Simulation summary

DFT (PBEsol) run on alpha-MoB2 (No. 191), under an applied pressure of 15 GPa finished: softest optical mode frequency at q = 0 (negative if unstable) = 328.6 cm⁻¹, mean linear thermal expansivity at room temperature = 7.779 ×10⁻⁶ K⁻¹, Grüneisen γ(300 K) = 2.678, heat capacity at constant pressure (300 K) = 50.16 J/(mol K), third-law entropy at 298.15 K = 49.65 J/(mol K) [experiment: MoB2 (AlB2 type, P6/mmm) at ambient pressure: linear thermal expansion coefficient 7.7 10⁻⁶/K]
PET-OMAD-S (machine-learned potential) run on TaNbC2 (P4/mmm) finished: mean linear thermal expansivity at room temperature = 6.860 ×10⁻⁶ K⁻¹, Grüneisen γ(300 K) = 2.122, heat capacity at constant pressure (300 K) = 75.40 J/(mol K), third-law entropy at 298.15 K = 86.92 J/(mol K)
PBEsol, quasi-harmonic to first order, at constant pressure, with the electrons' part, if any run on HgZnTe2 (I-42d) finished: isobaric heat capacity Cp at room temperature (PBEsol) = 97.6 J/(mol K)
DFT (PBEsol) run on tetragonal NiRuAl2 intermetallic (No. 123) finished: softest optical mode frequency at q = 0 (negative if unstable) = 166.9 cm⁻¹, mean linear thermal expansivity at room temperature = 9.105 ×10⁻⁶ K⁻¹, linear thermal expansivity normal to the c-axis at room temperature = 9.468 ×10⁻⁶ K⁻¹, linear expansion coefficient α∥c at room temperature = 8.378 ×10⁻⁶ K⁻¹, Grüneisen γ(300 K) = 1.771, heat capacity at constant pressure (300 K) = 90.52 J/(mol K)
PET-OMAD-S (machine-learned potential) run on AlB2-type YB2, under an applied pressure of 8 GPa finished: third-law entropy at 298.15 K = 43.26 J/(mol K)
a learned potential, harmonic, at constant volume, on a structure that the potential relaxed and DFT didn't run on MgNbGe (Pnma), element: Ge finished: harmonic heat capacity at 298 K by a learned potential = 68.1 J/(mol K)
self-consistent phonons (a learned potential corrected by PBEsol, on DFT's structure as the potential relaxed it when warm) run on elpasolite CoKRb2F6, temperature: 300 finished: S_vib(300 K) from SCPH with a PBEsol-corrected MLIP = 311 J/(mol K), onset temperature of dynamic stability by SCPH using a PBEsol-corrected machine-learning potential = 0.0 K
r2SCAN, harmonic, at constant volume run on Ta9O21(PO4) (I-4) finished: CV(298 K) from r2SCAN harmonic phonons = 640 J/(mol K)
PET-OMAD-S (machine-learned potential) run on cubic SnMg2, under an applied pressure of 0.5 GPa finished: softest optical mode frequency at q = 0 (negative if unstable) = 187.7 cm⁻¹, mean linear thermal expansivity at room temperature = 16.46 ×10⁻⁶ K⁻¹, Grüneisen γ(300 K) = 1.448, heat capacity at constant pressure (300 K) = 72.36 J/(mol K), third-law entropy at 298.15 K = 105.99 J/(mol K) [experiment: SnMg2 (Fm-3m) at ambient pressure: linear thermal expansion coefficient 15 10⁻⁶/K (293 K), Grüneisen parameter 1.27 (high-temperature value, thermal expansion), heat capacity 72.5 J/(mol K) (300 K), standard entropy 101.5 J/(mol K) (298 K)]
PET-OMAD-S (machine-learned potential) run on cubic ordered ScSe0.75S0.25 (No. 221) finished: mean linear thermal expansivity at room temperature = 9.539 ×10⁻⁶ K⁻¹, Grüneisen γ(300 K) = 1.308, heat capacity at constant pressure (300 K) = 46.96 J/(mol K), third-law entropy at 298.15 K = 61.30 J/(mol K)
PBEsol, harmonic run on CsCl-type AlRu, element: Ru finished: upper bound over lower bound of the lowest phononic bandgap from DFT-PBEsol (taken as 1 without a gap) = 1.32, E_ZPE from PBEsol phonons = 44.3 meV/atom, S_vib (298 K, PBEsol) = 50.2 J/(mol K), average Ru vibrational frequency (PBEsol) = 174 cm⁻¹, PBEsol average force constant of ruthenium = 205 N/m, 1D u_rms (Ru, 0 K, PBEsol) = 0.033 angstrom
DFT (PBEsol) run on Ti3Pt (Pm-3n) finished: softest optical mode frequency at q = 0 (negative if unstable) = 117.9 cm⁻¹, mean linear thermal expansivity at room temperature = 9.058 ×10⁻⁶ K⁻¹, Grüneisen γ(300 K) = 1.806, heat capacity at constant pressure (300 K) = 97.80 J/(mol K), third-law entropy at 298.15 K = 127.08 J/(mol K)
PBEsol, harmonic, at constant volume run on cubic CsBaAs (cesium barium arsenide) (No. 216) finished: harmonic lattice specific heat at 298 K computed with the PBEsol functional = 73.8 J/(mol K)
a learned potential, harmonic, on a structure that the potential relaxed and DFT didn't run on rhombohedral PtSeS (No. 160) finished: upper-to-lower edge frequency ratio of the lowest phonon band gap (machine-learning potential, 1 if no gap) = 1.2, zero-point energy from a machine-learned potential = 39.5 meV/atom, harmonic lattice entropy at 298 K from ML force field phonons = 86.7 J/(mol K)
r2SCAN+D4, harmonic run on rhombohedral AlO3H3 (No. 161) finished: ratio of upper to lower edge energy of the lowest-energy phonon gap with the r2SCAN meta-GGA (taken as 1 if gapless) = 1.17, E_ZPE (r2SCAN) = 186.4 meV/atom, harmonic vibrational entropy at 298 K from r2SCAN = 66.5 J/(mol K), CV(298 K) from r2SCAN harmonic phonons = 86.8 J/(mol K) [experiment: AlO3H3 (gibbsite, P21/c): standard entropy 70.1 J/(mol K) (298 K), heat capacity 91.7 J/(mol K) (298 K)]
DFT (PBEsol) run on 3R-CuYO2 finished: softest optical mode frequency at q = 0 (negative if unstable) = 121.3 cm⁻¹, linear thermal expansivity normal to the c-axis at room temperature = 2.526 ×10⁻⁶ K⁻¹, Grüneisen γ(300 K) = 0.280, heat capacity at constant pressure (300 K) = 81.32 J/(mol K), third-law entropy at 298.15 K = 98.72 J/(mol K)
PBEsol, quasi-harmonic to first order, at constant pressure, with the electrons' part, if any run on orthorhombic NdRu2BeC (neodymium ruthenium beryllium carbide) (No. 63) finished: isobaric heat capacity Cp at room temperature (PBEsol) = 106.0 J/(mol K)
PET-OMAD-S (machine-learned potential) run on defect chalcopyrite HgGa2S4 (I-4) finished: softest optical mode frequency at q = 0 (negative if unstable) = 57.40 cm⁻¹, mean linear thermal expansivity at room temperature = 7.411 ×10⁻⁶ K⁻¹, Grüneisen γ(300 K) = 0.511, heat capacity at constant pressure (300 K) = 158.76 J/(mol K), third-law entropy at 298.15 K = 227.57 J/(mol K)
DFT (PBEsol) run on L21 GaNi2Hf finished: softest optical mode frequency at q = 0 (negative if unstable) = 118.8 cm⁻¹, mean linear thermal expansivity at room temperature = 11.88 ×10⁻⁶ K⁻¹, Grüneisen γ(300 K) = 2.134, heat capacity at constant pressure (300 K) = 99.48 J/(mol K), third-law entropy at 298.15 K = 146.80 J/(mol K)
PBEsol, quasi-harmonic to first order, at constant pressure, with the electrons' part, if any run on shandite (Pb2Ni3S2) finished: isobaric heat capacity Cp at room temperature (PBEsol) = 169.4 J/(mol K)
r2SCAN+rVV10, harmonic, at constant volume run on trigonal TlScSe2 (thallium scandium selenide) (No. 164), element: Tl finished: CV(298 K) from r2SCAN harmonic phonons = 96.0 J/(mol K)
PBEsol, quasi-harmonic to first order, at constant pressure, with the electrons' part, if any run on tetragonal Cu3Nd4Sb4As4 (No. 111) finished: isobaric heat capacity Cp at room temperature (PBEsol) = 372 J/(mol K)
a learned potential, harmonic, on a structure that the potential relaxed and DFT didn't run on perovskite VCdO3 finished: upper-to-lower edge frequency ratio of the lowest phonon band gap (machine-learning potential, 1 if no gap) = 1, zero-point energy from a machine-learned potential = 62.1 meV/atom, harmonic lattice entropy at 298 K from ML force field phonons = 103.5 J/(mol K)
PET-OMAD-S (machine-learned potential) run on trigonal ordered Ge0.25Si0.75 (No. 156) finished: third-law entropy at 298.15 K = 23.54 J/(mol K)
PBEsol, harmonic run on cubic Mn7ThO12 (manganese thorium oxide) (No. 204) finished: upper bound over lower bound of the lowest phononic bandgap from DFT-PBEsol (taken as 1 without a gap) = 1.09, E_ZPE from PBEsol phonons = 60.3 meV/atom, S_vib (298 K, PBEsol) = 400 J/(mol K)
PBEsol, harmonic run on monoclinic LiScC2N4 (No. 10) finished: upper bound over lower bound of the lowest phononic bandgap from DFT-PBEsol (taken as 1 without a gap) = 1.13, E_ZPE from PBEsol phonons = 103.8 meV/atom, S_vib (298 K, PBEsol) = 132.8 J/(mol K), harmonic lattice specific heat at 298 K computed with the PBEsol functional = 133.6 J/(mol K)
DFT (PBE) run on cubic Sc4SN3 (No. 221) finished: mean linear thermal expansivity at room temperature = 14.64 ×10⁻⁶ K⁻¹, Grüneisen γ(300 K) = 2.717, heat capacity at constant pressure (300 K) = 171.20 J/(mol K), third-law entropy at 298.15 K = 165.68 J/(mol K)
PBEsol, harmonic run on trigonal YBiCl6 (yttrium bismuth chloride) (No. 147) finished: upper bound over lower bound of the lowest phononic bandgap from DFT-PBEsol (taken as 1 without a gap) = 1, E_ZPE from PBEsol phonons = 29.3 meV/atom, S_vib (298 K, PBEsol) = 282.4 J/(mol K), harmonic lattice specific heat at 298 K computed with the PBEsol functional = 188.8 J/(mol K)
PBEsol, quasi-harmonic to first order, at constant pressure, with the electrons' part, if any run on alpha-CsCl finished: isobaric heat capacity Cp at room temperature (PBEsol) = 54.6 J/(mol K) [experiment: heat capacity 52.46 J/(mol K) (cubic)]
DFT-LDA run on bcc Na (remark: doubtful) finished: mean linear thermal expansivity at room temperature = 55.09 ×10⁻⁶ K⁻¹, Grüneisen γ(300 K) = 1.230, heat capacity at constant pressure (300 K) = 26.33 J/(mol K), third-law entropy at 298.15 K = 48.09 J/(mol K) [experiment: linear thermal expansion coefficient 71 10⁻⁶/K (298 K, CRC Handbook value), Grüneisen parameter 1.25 (bcc), heat capacity 28.2 J/(mol K) (298.15 K, evaluated compilation), standard entropy 12.3 cal/(mol K) (298 K, heat capacity integration)]
DFT (PBEsol) run on tetragonal NaFeAs (sodium iron arsenide) (No. 129) finished: softest optical mode frequency at q = 0 (negative if unstable) = 137.8 cm⁻¹, mean linear thermal expansivity at room temperature = 15.46 ×10⁻⁶ K⁻¹, Grüneisen γ(300 K) = 0.977, heat capacity at constant pressure (300 K) = 70.92 J/(mol K), third-law entropy at 298.15 K = 88.11 J/(mol K)
DFT (PBEsol) run on cubic ordered Na0.5Li1.5Te (No. 224) finished: mean high-frequency relative permittivity = 4.850, mean linear thermal expansivity at room temperature = 25.99 ×10⁻⁶ K⁻¹, Grüneisen γ(300 K) = 1.272, heat capacity at constant pressure (300 K) = 71.67 J/(mol K), third-law entropy at 298.15 K = 101.85 J/(mol K), isotropically averaged refractive index n(λ → ∞) = 2.202